Simulation summary

CuB4AsS3 (No. 6) by hybrid DFT (HSE06) => computed band-gap energy 1.4 eV
CaFe2P2 (No. 139) by DFT (PBE) => enthalpy of formation -0.9 eV per atom
In7N5 (P3m1) by r2SCAN+rVV10 => minimum ħω_p over polarizations 1.39 eV, solar absorptance of a flat surface 58 %, plasmonic figure of merit −ε′/ε″ at 633 nm 0.00, reflectance R at λ = 633 nm 23 %, visible light transmittance of a film 10 nm thick 52 %, polarization contrast in reflectance at 633 nm 18 points
NpF4 (No. 97) by DFT (r2SCAN) => net spin moment 0.6 μB/atom
PbLaO2Br (Cmcm) by hybrid DFT (HSE06) => computed band-gap energy 3.9 eV
CsBi2F7 (No. 59) by DFT (r2SCAN) => density ρ 5.91 g/cm³, formation energy with respect to competing phases 17 meV per atom, atomisation energy per atom 3.84 eV per atom
Li4AgCl5 (No. 139) by r2SCAN+rVV10 (remark: or more) => highest hole effective mass in any crystal direction 50 m0
BaU2O7 (I4/mmm) by r2SCAN+rVV10 => net spin moment 0.0 μB/atom
Rb (Im-3m), at 4 GPa by DFT (r2SCAN) => density of electronic states g(E) within roughly 0.2 eV on either side of the Fermi level 0.894 states/eV per atom, ⟨vF⟩ 6.170 10⁵ m/s
Ba2Ca2TlBi (No. 99) by DFT (r2SCAN) => computed band-gap energy 0.0 eV
Li2Ge3ON4 (No. 8) by DD-RSH-CAM with spin-orbit coupling => computed band-gap energy 4.0 eV
NaLa2Zn5I2 (No. 166) by DFT (r2SCAN) => density ρ 5.89 g/cm³, atomisation energy per atom 2.64 eV per atom, density of states at the Fermi level 0.209 per eV per atom
CaSiF6 (No. 148) by r2SCAN, of the electrons alone, at long wavelengths => birefringence 0.007, refraction index 1.400
CdHgZnTe3 (No. 156) by DFT (PBEsol) => enthalpy of formation -0.3 eV per atom
WCl3 (No. 148) by r2SCAN+U+rVV10 => largest site-resolved magnetic moment 1.89 μ_B, μ0M 0.00 T, FM stabilisation energy against the most favourable competing order -42.5 meV per magnetic atom
Cs2Sn2O3 (No. 15) by r2SCAN+rVV10 => density ρ 5.21 g/cm³, formation energy with respect to competing phases 11 meV per atom, atomisation energy per atom 4.05 eV per atom [experimental value: Cs2Sn2O3 (orthorhombic, Pnma): density 4.84 g/cm³]
V2WRuP4 (No. 4) by DFT (r2SCAN) => density ρ 7.77 g/cm³, atomisation energy per atom 5.32 eV per atom, density of states at the Fermi level 0.475 per eV per atom
Eu2GeSe4 (No. 4) by DFT (r2SCAN) => largest site-resolved magnetic moment 6.88 μ_B, μ0M 0.83 T, FM stabilisation energy against the most favourable competing order 1 meV per magnetic atom [experimental value: ordered moment 6.92 μB (for Eu, 2.2 K, saturation magnetisation at 5.5 T)]
Zr5Hg3N (No. 193) by a learned potential, quasi-harmonic to first order, on a structure that the potential relaxed and DFT didn't => average linear thermal expansion coefficient at 300 K (machine-learning potential) 9.8 ppm/°C, average Grüneisen parameter at 300 K from a machine-learning potential 1.87, αV KT (300 K, ML potential) 3.79 MPa/K, linear thermal expansion coefficient along the a axis at 300 K from a machine-learning potential 5.7 ppm/°C, linear thermal expansion coefficient along the b axis at 300 K from a machine-learned potential 5.7 ppm/°C, αc (300 K, MLIP) 18.0 ppm/°C
PrAgSb2 (P4/nmm) by DFT (r2SCAN) => volume per atom 26 Å³/atom
Dy2Ni2Al (Immm) by DFT (r2SCAN) => density ρ 8.47 g/cm³, formation energy with respect to competing phases -9 meV per atom, density of states at the Fermi level 0.56 per eV per atom
ZrOF2·6H2O (No. 10) by DFT (r2SCAN) => net spin moment 0.0 μB/atom
HfO2 (Pca21) by hybrid DFT (HSE06) => computed direct band gap 6.35 eV, density ρ 10.46 g/cm³, formation energy with respect to competing phases 24 meV per atom [experimental value: HfO2 (phase not stated): smallest direct gap 5.9 eV; HfO2 (tetragonal, P42/nmc): density 10 g/cm³]
KRu2As2 (No. 139) by r2SCAN+rVV10 => enthalpy of formation -0.5 eV per atom